Formula  Symmetry  Theory  Result  expt.
orthorhombic RuY3O7  C2221  r²SCAN  shear modulus G 83 GPa; Young modulus 211 GPa  -
rhombohedral CrKO2  R-3m  r²SCAN  shear modulus G 80 GPa; Young modulus 199 GPa  -
2H-SiC  -  r2SCAN+rVV10  shear modulus G 201 GPa; Young modulus 467 GPa  SiC (phase not stated): shear modulus = 192 GPa; SiC (α, P63mc): Young's modulus = 414 GPa (ceramic)
tetragonal Pd3IrLa2Ge4  P4mm  r²SCAN  shear modulus G 37.1 GPa; Young modulus 101 GPa; Poisson's ratio (μ) 0.37; density ρ 9.28 g/cm³; inverse volume compressibility 126 GPa; universal elastic anisotropy (AU) 0.90  -
monoclinic RuNiSe4  P21/c  r²SCAN  shear modulus G 75 GPa; Young modulus 182 GPa  -
Sr5As4  Cmce  r2SCAN+rVV10  shear modulus G 26.0 GPa; Young modulus 65.1 GPa; Poisson's ratio (μ) 0.25; density ρ 4.61 g/cm³; inverse volume compressibility 43.5 GPa; universal elastic anisotropy (AU) 0.51  -
tetragonal GaScCu2S4  I-4  r²SCAN  shear modulus G 23 GPa; Young modulus 63 GPa  -
monoclinic Ni3CoSi4  Pm  r²SCAN  shear modulus G 91.6 GPa; Young modulus 237 GPa; Poisson's ratio (μ) 0.29; density ρ 6.11 g/cm³; inverse volume compressibility 189 GPa; universal elastic anisotropy (AU) 2.9  -
orthorhombic Mn3K2Po4  Ibam  r2SCAN+rVV10  shear modulus G 9 GPa; Young modulus 24 GPa  -
Na3Se4  Pm  r2SCAN+rVV10  shear modulus G 10 GPa; Young modulus 27 GPa  -
AlNb2C MAX phase  -  r²SCAN  shear modulus G 120 GPa; Young modulus 296 GPa; Poisson's ratio (μ) 0.23; density ρ 6.41 g/cm³; inverse volume compressibility 185 GPa; universal elastic anisotropy (AU) 0.16  shear modulus = 117 GPa, Young's modulus = 286 GPa (polycrystal, ultrasonic speeds of sound), Poisson's ratio = 0.21 (polycrystal, ultrasonic speeds of sound), density = 6.34 g/cm³ (polycrystal), bulk modulus = 209 GPa (diamond-anvil cell X-ray diffraction)
tetragonal BiZnPt5  P4/mmm  r²SCAN  shear modulus G 58.5 GPa; Young modulus 158 GPa; Poisson's ratio (μ) 0.35; density ρ 17.1 g/cm³; inverse volume compressibility 179 GPa; universal elastic anisotropy (AU) 0.43  -
rhombohedral Cr2NiGeO6  R3  r2SCAN+U  shear modulus G 118 GPa; Young modulus 302 GPa; Poisson's ratio (μ) 0.28; density ρ 5.68 g/cm³; inverse volume compressibility 226 GPa; universal elastic anisotropy (AU) 0.04  -
tetragonal ZnRu4Hf3  P4/mmm  r²SCAN  shear modulus G 101 GPa; Young modulus 261 GPa; Poisson's ratio (μ) 0.29; density ρ 13.1 g/cm³; inverse volume compressibility 207 GPa; universal elastic anisotropy (AU) 0.21  -
hexagonal PbZr4C3  P63/mmc  r²SCAN  shear modulus G 109 GPa; Young modulus 268 GPa  -
orthorhombic WV2Ge6  C222  r²SCAN  shear modulus G 119 GPa; Young modulus 282 GPa; Poisson's ratio (μ) 0.19; density ρ 9.03 g/cm³; inverse volume compressibility 149 GPa; universal elastic anisotropy (AU) 0.04  -
NiSbS  P213  r²SCAN  shear modulus G 56.7 GPa; Young modulus 143 GPa; Poisson's ratio (μ) 0.27; density ρ 6.76 g/cm³; inverse volume compressibility 102 GPa; universal elastic anisotropy (AU) 0.09  density = 6.6 g/cm³ (ullmannite)
monoclinic AgCaP  P21/m  r²SCAN  shear modulus G 44.8 GPa; Young modulus 112 GPa; Poisson's ratio (μ) 0.25; density ρ 4.97 g/cm³; inverse volume compressibility 73.0 GPa; universal elastic anisotropy (AU) 0.03  -
trigonal Ga4In2O9  P-3c1  r²SCAN  shear modulus G 84.1 GPa; Young modulus 223 GPa; Poisson's ratio (μ) 0.32; density ρ 6.80 g/cm³; inverse volume compressibility 209 GPa; universal elastic anisotropy (AU) 0.42  -
hexagonal InPdHo  P-62m  r²SCAN  shear modulus G 32 GPa; Young modulus 86 GPa  -
Co2PdSe4  Fd-3m  r²SCAN  shear modulus G 27.3 GPa; Young modulus 75.6 GPa; Poisson's ratio (μ) 0.38; density ρ 7.05 g/cm³; inverse volume compressibility 107 GPa; universal elastic anisotropy (AU) 0.59  -
orthorhombic CuTi2B2  Cmmm  r²SCAN  shear modulus G 149 GPa; Young modulus 357 GPa; Poisson's ratio (μ) 0.20; density ρ 5.58 g/cm³; inverse volume compressibility 195 GPa; universal elastic anisotropy (AU) 0.42  -
Sc2Zr3NbN6  C2/m  r²SCAN  shear modulus G 167 GPa; Young modulus 411 GPa; Poisson's ratio (μ) 0.23; density ρ 6.48 g/cm³; inverse volume compressibility 254 GPa; universal elastic anisotropy (AU) 0.16  -
tetragonal Pd4La2Ge3Sb  P-4m2  r²SCAN  shear modulus G 28.8 GPa; Young modulus 79.4 GPa; Poisson's ratio (μ) 0.38; density ρ 8.50 g/cm³; inverse volume compressibility 109 GPa; universal elastic anisotropy (AU) 0.26  -